Calculated properties

Crystal	Space group	System	Method	Calculated band gap [eV]	measured
Ba8AuIn2	C2/m	(110) surface, 11.2 Å film	hybrid DFT (HSE06)	0.00	-
As4Au2Ba3Hg2	P-3m1	-	revPBE0	0.81	-
wurtzite aluminum phosphide	-	-	DFT (r2SCAN)	2.30	AlP (F-43m): band gap 2.5 eV
Cs2HgS8U3	Cm	-	hybrid DFT (HSE06)	1.17	-